First-principles data

At the DFT-r2SCAN level, Ba2Ag4Au3In [#115] shows a K_0 of 59 GPa.
According to r²SCAN+rVV10, AsI [#12] has an electron effective mass of 0.27 m_0.
According to PET-MAD-S 1.6+D3(BJ) (machine-learned potential), LiHfPdAl [#216] has a K_0 of 125 GPa.
According to DFT-r2SCAN, the a-SiO2/Au3Re interface (remark: a learned potential made the glass) has an eWF of 4.685 eV, a work function of the separated electrode of 4.920 eV and an unrelaxed interfacial separation energy per unit area of 0.129 J m-2.
At the DFT-r2SCAN level, the (10-13) facet of Nd3N2 [#164] shows a work function of 2.46 eV.
According to DFT-r2SCAN, Ca5ScMg6 [#71] has a volume-normalised absorption cross-section of a small spherical particle in water over 400–700 nm of 32 μm²/μm³ and a volume-normalised absorption cross-section of a small spherical particle in water over 700–1350 nm of 7.6 μm²/μm³.
According to DFT-r2SCAN, Ag3Zn3Ga [#2] has a ρ × λ (worst axis) of 20.1 ×10⁻¹⁶ Ω m².
According to DFT-r2SCAN, Au6In [#148] has a calculated density of 16.9 g cm⁻³.
At the DFT-r2SCAN level, BiGaO4 [#65] shows a real dielectric function ε_1(633 nm) of 6.2 and an imaginary part of the dielectric constant at a wavelength of 633 nm of 1.9.
According to DFT-r2SCAN, CdZn2(BO3)2 [#1] has a conduction-band effective mass at 17° from [1−1−1] of 0.41 m_0 and an effective mass of electrons in the plane perpendicular to that direction of 0.42 m_0.
According to DFT-r2SCAN, Mg3PdPt [#63] has an ε_2 at 0.5 eV excluding the intraband (Drude) term of 78, an ε_2 at 0.75 eV excluding the intraband (Drude) term of 52, an ε_2 at 1 eV excluding the intraband (Drude) term of 32, an ε_2 at 1.25 eV excluding the intraband (Drude) term of 20, an ε_2 at 1.5 eV excluding the intraband (Drude) term of 12 and an ε_2 at 2 eV excluding the intraband (Drude) term of 8.8.
At the DFT-r2SCAN level, SrCu(TeO3)2 [#15] shows a √⟨u²⟩ per Cartesian component for Sr at 0 K of 0.044 Å, a √⟨u²⟩ per Cartesian component for Cu at 0 K of 0.044 Å, a √⟨u²⟩ per Cartesian component for Te at 0 K of 0.037 Å and a √⟨u²⟩ per Cartesian component for O at 0 K of 0.065 Å.
At the DFT-r2SCAN level, Hf6InSn [#200] shows a total spin moment (SOC included) of 0.22 μB per formula unit.
According to r²SCAN+U shifted to the HSE06 gap, Li7MoO6 [P1] has a calculated offset of the absorption onset above the band gap of 0.10 eV, an absorption threshold for vertical transitions at α = 10 μm⁻¹ of 3.97 eV, a direct contribution to the absorption coefficient at 589 nm of 2.6 per μm and a theoretical maximum power conversion efficiency of a 0.5 μm thick solar cell from direct absorption of 13.7 %.
According to r²SCAN+rVV10 with HSE06 band edges, P41212 MgAs4(100) on Pnma MoO3(100) has a valence-band offset (film minus the substrate) of 2.20 eV and a conduction-band offset (film minus the substrate) of 0.40 eV.
According to DFT-r2SCAN, LiBiTi2O6 [#99] has a calculated energy gap of 2.87 eV.
At the DFT-r2SCAN level, Li2CN2 [#148] (remark: without LO-TO splitting) shows a highest Γ-point phonon frequency of 2127 cm^-1. Experimentally, Li2CN2 (I4/mmm) has a highest zone-centre phonon of 2035 cm⁻¹ (powder, diffuse-reflectance FTIR).
At the r²SCAN+U level, FeTiF6 [Immm] shows a magnetic moment of 0.00 μ_B/atom.
At the DFT-r2SCAN level, RhPtAgSn [F-43m] shows an unscreened free-electron (Drude) plasma energy of 5.87 eV, a lowest plasmon frequency of 15.51 eV, a negative of the ratio of the real to the imaginary part of the permittivity at 633 nm of 0.24, an α_s (opaque sample) of 41 %, a visible light transmission (VLT) through a 10 nm film of 33 % and a ⟨ε_2^inter⟩ (800–2500 nm) of 20.
At the DFT-r2SCAN level, TbAuAl [Pnma] shows an elastic stiffness constant C11 of 167 GPa, an elastic stiffness constant C12 of 60.1 GPa, an elastic stiffness constant C13 of 67.8 GPa, an elastic stiffness constant C22 of 173 GPa, an elastic stiffness constant C23 of 84.3 GPa and an elastic stiffness constant C33 of 154 GPa.
At the DFT-r2SCAN level, La2Pd8As [#38] shows a number of 4s electrons per arsenic atom in filled states of 1.5, a normalized first moment of the occupied As 4s projected density of states about E_F of -12.22 eV, a number of 4p electrons per arsenic atom in filled states of 3.5 and a normalized first moment of the occupied As 4p projected density of states about E_F of -4.37 eV.
According to r²SCAN shifted to the HSE06 gap, Cs3VF8 [#186] has a n(E ⊥ c) at 589 nm of 1.60 and an index of refraction for c-polarized light (589 nm) of 0.13.
According to DFT-r2SCAN, SrCdB2O5 [#15] has a high-frequency dielectric constant of 3.10, a vibrational part of the static dielectric constant of 5.79, an index of refraction of 1.76, a Δn of 0.039, an optical reflectivity at photon energies below E_g of 0.076 and an electronic polarizability volume of 10.5 Å³ per formula unit.
According to r²SCAN+rVV10, Na2InSbSe4 [#10] has an electron effective mass of 0.34 m_0.
At the DFT-r2SCAN level, the (110) facet of AgGaSi2As2P2 [#81] (remark: may be polar) shows a γ_surf of 0.74 J m-2.
At the DFT-HSE06 level, LaMn2SiN [Cmcm] shows a calculated E_g^dir of 0.14 eV.
At the r²SCAN+rVV10 level, La2YSb3 [#164] shows a K_0 of 60 GPa.
At the r²SCAN+rVV10 shifted to the HSE06 gap level, C7H5FO2 [#14] shows a long-wavelength refractive index of 1.77, a high-frequency dielectric constant of 3.12, a refractive index at a wavelength of 589 nm of 1.82, a zero-frequency electronic birefringence Δn(0) of 0.346, a birefringence value (Δn) at λ = 589 nm of 0.394 and an Abbe no. of 20.
According to DFT-r2SCAN, ordered Ba0.25Sr0.75 [#166] has an elastic stiffness constant C11 of 23.4 GPa, an elastic stiffness constant C12 of 5.9 GPa, an elastic stiffness constant C13 of 2.5 GPa, an elastic stiffness constant C33 of 27.1 GPa, an elastic stiffness constant C44 of 6.2 GPa and an elastic stiffness constant C14 of -4.5 GPa.
According to DFT-r2SCAN, LaMnSe3 [#62] has a ρ × λ (worst axis) of 104 ×10⁻¹⁶ Ω m² and a transport spin polarization P_t of 100 %.
At the HSE06+SOC level, CB electrons in Li2HfO3 [#15] shows a thermopower at 900 K for a doping level of 1e+18 cm⁻³ of -665 uV/K, a thermopower at 900 K for a doping level of 1e+19 cm⁻³ of -468 uV/K, a thermopower at 900 K for a doping level of 1e+20 cm⁻³ of -280 uV/K and a thermopower at 900 K for a doping level of 1e+21 cm⁻³ of -127 uV/K.
At the DFT-PBEsol level, Sc3HfZr2P6 [#12] shows a ΔE_f of -1.51 eV per atom.